formula	space group	expt.	method	result
ε-Ti2N	P42/mnm	-	DFT-PBEsol	N(E) within ~0.2 eV of E<sub>F</sub> 0.476 states/eV per atom; Drude ħω_p (rms average over x, y and z) 3.916 eV; ħω_p,ab 3.214 eV; ω<sub>p</sub> ∥ c 5.033 eV; orientation-averaged ρλ product 12.62 10⁻¹⁶ Ω m²; basal-plane ρλ 19.09 10⁻¹⁶ Ω m²
MnCoSi	P4/nmm	MnCoSi (Pnma): volume = 12.34 Å³/atom (diffraction)	DFT-r2SCAN	atomic volume 13 Å3/atom